formula	symmetry	case	theory	average volume per atom [Å³ per atom]	measured
FeZn$_6$	Fm$\bar{3}$m	biaxially strained by +2% in the (111) plane	r2SCAN	14.9	-
Ba2Au3In5	Ibam	-	r2SCAN	27.1	-
B3N2P	Fmm2	at 2 GPa	GFN1-xTB (tight binding)	10.7	-
PbCu2O3	Pmmn	-	PBEsol	13.9	-
FrRb2PtO4	Immm	-	r2SCAN	22.0	-
RuCo$_2$Rh$_3$Al$_6$	Pmm2	-	HISS	12.3	-
Ta$_2$Co$_3$Ir	R$\bar{3}$m	-	PBEsol	13.1	-
LaBiO$_4$	C2/c	-	TM	14.9	-
Y$_5$Br$_8$	C2/m	-	r2SCAN+rVV10	31.4	-
Cs2Au2VTe4	C222	-	r2SCAN+rVV10	34.0	-
YCu$_2$GeAs	I4mm	-	SG4	16.6	-
Cu3Au-type TaIr$_3$	-	-	r2SCAN	14.8	volume 14.70 Å³/atom (diffraction)
In$_4$NP$_3$	Pmm2	-	PBEsol	22.5	-
LaY$_2$Ni	Pnma	-	r2SCAN	28.1	-
Zr$_4$AuC$_2$P	P$\bar{6}$m2	-	r2SCAN	16.4	-
Pd$_3$In	Pmmn	-	r2SCAN	16.0	-